compound	space group	system	method	result	observed
C14 TaCo₂	-	at 300 kelvin	DFT-r2SCAN	size of cubic forces relative to harmonic forces in per cent for classical thermal motion 12; four-phonon percentage of the total scattering rate of heat-carrying phonons 8; coherence contribution to lattice thermal conductivity in percent 3	-
double perovskite Sr₂MnUO₆	-	-	r2SCAN+U	net magnetization 0.5 μB per atom	-
Mg-Pd-Pt compound Mg₈Pd₂Pt	C2/m	-	DFT-r2SCAN	real part of the dielectric function at 633 nm -14; ε2 at 633 nm 11	-
Mg-Pt-Pd-Ag compound Mg₄Pt₂PdAg	R3̄m	-	PET-OMat-S (machine-learned potential)	formation energy from the elements -0.7 eV/atom	-
CaSbAsO₆	P312	-	PET-OMAD-S+D3(BJ) (machine-learned potential)	bulk modulus 117 GPa	-
YWF6	Fm-3m	-	mBEEF	density of states within about 0.2 eV of the Fermi energy 1.738 states/eV per atom	-
Ca₂GeO₄	Fddd	holes	HSE06+SOC	highest power factor normalised by the relaxation time at room temperature 14 ×10¹⁰ W/(m K² s); highest power factor normalised by the relaxation time at 600 K 22 ×10¹⁰ W/(m K² s); highest power factor normalised by the relaxation time at 900 K 24 ×10¹⁰ W/(m K² s)	-
C8H12O5	P-1	-	r2SCAN+rVV10	electron mass 20° off the a-axis 3.3 m0; electron mass 10° off the [110] direction 12 m0	-
rubidium calcium protactinium sulfide Rb₃Ca₂PaS₆	C2/m	-	r2SCAN+rVV10	number of 4p electrons per rubidium atom in filled states 6.0; DOS-weighted average of E − E_VBM over occupied Rb 4p states -9.84 eV; number of 6d electrons per protactinium atom in filled states 2.8; number of 5f electrons per protactinium atom in filled states 1.7; DOS-weighted average of E − E_VBM over occupied Pa 5f states -0.60 eV; number of 3p electrons per sulfur atom in filled states 5.0	-
Ru-Co compound Ru₅Co₃	P3m1	-	DFT-PBEsol	polycrystalline shear wave velocity 3.798 km/s; Debye temperature from elastic wave velocities 544.5 K	-
Sr-Ca compound SrCa₂	I4/mmm	-	DFT-r2SCAN	volume 47 Å³ per atom	-
vanadium chromium carbide VCr₂C₂	Cmcm	-	DFT-r2SCAN	volume 10 Å³ per atom	volume = 9.27 Å³/atom (diffraction)
CaY5As6	C2/m	-	r2SCAN+rVV10	mean Ca Bader volume 13.6 Å3; mean Y Bader volume 15.6 Å3; mean As Bader volume 34.2 Å3	-
C₉H₈N₃O₅SV	P2₁/m	-	r2SCAN+rVV10	formation energy from the elements -0.5 eV/atom	-
YHSe	P-6m2	-	DFT-r2SCAN	ordinary refractive index 2.796; refractive index for light polarized along the c axis 2.800	-
VO(PO₄)	C2/c	-	r2SCAN shifted to the HSE06 gap	calculated blueshift of the absorption onset from the bandgap 0.29 eV; energy at which direct absorption first reaches 10 per micrometre 2.83 eV; direct contribution to the absorption coefficient at 589 nm 0.00 per μm; ideal solar cell efficiency for a 0.5 μm thick absorber with direct absorption only 9.6 %	-